DFT results

| Crystal | Space group | Case | Method | Remark | Result | measured |
|---|---|---|---|---|---|---|
| YF3 | Pm-3m | - | GW (G0W0 from r²SCAN) | - | calculated least direct gap 12.10 eV; quasiparticle weight at valence top 0.80; quasiparticle weight at conduction bottom 0.91; calculated band gap with spin-orbit coupling 11.67 eV; calculated least direct gap with spin-orbit coupling 12.07 eV | - |
| Mg1 O10 V5 | P1 | - | hybrid DFT (HSE06) | - | calculated least direct gap 1.88 eV | - |
| AmSn3I8 | P3m1 | - | hybrid DFT (HSE06) | - | calculated least direct gap 1.36 eV | - |
| ordered Mg2.5Zn0.5Sb2 | Pm | - | hybrid DFT (HSE06) | - | calculated least direct gap 0.75 eV | - |
| ZnSnP2 (zinc tin diphosphide) | P-4m2 | - | DFT (r2SCAN) | - | calculated least direct gap 0.93 eV; calculated band gap with spin-orbit coupling 0.84 eV | ZnSnP2 (I-42d): band gap = 1.66 eV; ZnSnP2 (chalcopyrite, I-42d): band gap = 1.45 eV (300 K, direct, undoped) |
| HfV4S8 | P63/mmc | - | hybrid DFT (HSE06) | - | calculated least direct gap 1.21 eV; calculated band gap with spin-orbit coupling 1.19 eV | - |
| Cl3 Hg1 Ti1 | P-1 | - | hybrid DFT (HSE06) | - | calculated least direct gap 0.66 eV; calculated band gap with spin-orbit coupling 0.54 eV | - |
| KGe (potassium monogermanide) | I4_1/acd | - | hybrid DFT (HSE06) | - | calculated least direct gap 1.74 eV; calculated band gap with spin-orbit coupling 1.48 eV | - |
| C13H10Br2N2 | C2/c | - | r²SCAN+rVV10 | - | calculated least direct gap 3.52 eV | - |
| Rb3Sb2Br9 | P-3m1 | on the r2SCAN+rVV10 structure | CAM-B3LYP | - | calculated least direct gap 4.72 eV | optical gap = 2.48 eV (at an unstated temperature) |
| Cu2 Ge1 S2 Te1 | Imm2 | - | hybrid DFT (HSE06) | - | calculated least direct gap 1.22 eV; calculated band gap with spin-orbit coupling 1.00 eV | - |
| Se6 Ti1 Tl3 U2 | C2/m | - | hybrid DFT (HSE06) | - | calculated least direct gap 0.48 eV | - |
| C16H10Cl4O6Zn | P-1 | - | r²SCAN+rVV10 | - | calculated least direct gap 3.43 eV | - |
| Ce3 Ga1 Mn1 S7 | P6_3 | - | DFT (r2SCAN) | - | calculated least direct gap 0.94 eV | - |
| C15H15Hf | P6_3/m | - | hybrid DFT (HSE06) | - | calculated least direct gap 3.15 eV; calculated band gap with spin-orbit coupling 2.00 eV | - |
| Bi1 O6 Sr2 Tm1 | R-3 | - | hybrid DFT (HSE06) | 4f levels left out | calculated least direct gap 4.04 eV; calculated band gap with spin-orbit coupling 3.84 eV; calculated least direct gap with spin-orbit coupling 4.06 eV | - |
| Mn3 O8 Pb2 | C2/m | - | hybrid DFT (HSE06) | - | calculated least direct gap 2.26 eV; calculated band gap with spin-orbit coupling 2.04 eV | - |
| Cl6 K1 P1 | F-43m | - | hybrid DFT (HSE06) | - | calculated least direct gap 2.41 eV; calculated band gap with spin-orbit coupling 2.39 eV | - |
| Cu1 O3 Ta1 | C2/m | - | r²SCANh | - | calculated least direct gap 2.64 eV; density 7.08 g/cm³; energy above competing phases 39 meV/atom | Cu1 O3 Ta1 (R-3c): band gap = 2.23 eV (powder, diffuse reflectance) |
| La3Ga5SiO14 (LGS) | P3 | - | DFT (r2SCAN) | - | calculated least direct gap 4.48 eV | - |
| O7 Pt3 Zn1 | Pmn2_1 | - | r²SCAN+U | - | calculated least direct gap 1.31 eV | - |
| C4H12GaNO | P2_1/c | - | hybrid DFT (HSE06) | - | calculated least direct gap 6.03 eV; calculated band gap with spin-orbit coupling 6.00 eV | - |
| Cl1 Nb1 O8 Pb2 Se2 | P2_1 | - | HSEsol | - | calculated least direct gap 3.80 eV | - |
| Cr2 O11 P3 | C2/c | - | hybrid DFT (HSE06) | - | calculated least direct gap 0.56 eV; density 3.23 g/cm³; energy above competing phases 61 meV/atom | - |
| LN-type zinc tin trioxide | - | - | r²SCANh | - | calculated least direct gap 3.00 eV; density 6.93 g/cm³; energy above competing phases 32 meV/atom | band gap = 3.4 eV |
| Cl7 Hg3 Rb1 | C2/m | - | hybrid DFT (HSE06) | - | calculated least direct gap 3.57 eV; calculated band gap with spin-orbit coupling 3.45 eV; calculated least direct gap with spin-orbit coupling 3.56 eV | - |
| Br8 Na1 V3 | R-3m | - | hybrid DFT (HSE06) | - | calculated least direct gap 0.50 eV | - |
| Br6 Cu1 Rb1 Tl1 | P1 | - | hybrid DFT (HSE06) | - | calculated least direct gap 2.03 eV; calculated band gap with spin-orbit coupling 2.01 eV | - |
| As1 Nb9 O25 | I-4 | - | hybrid DFT (HSE06) | - | calculated least direct gap 3.84 eV | - |
| Ba1 N1 Ni1 | Pnma | - | hybrid DFT (HSE06) | - | calculated least direct gap 0.50 eV | - |
| Ba1 Bi1 Li1 S3 | P2_1/m | - | r²SCAN+rVV10 | - | calculated least direct gap 2.16 eV; calculated band gap with spin-orbit coupling 1.54 eV | - |
| Br6 Cu1 K1 Sb1 | C2 | - | r²SCAN+rVV10 | - | calculated least direct gap 0.55 eV; calculated band gap with spin-orbit coupling 0.42 eV | - |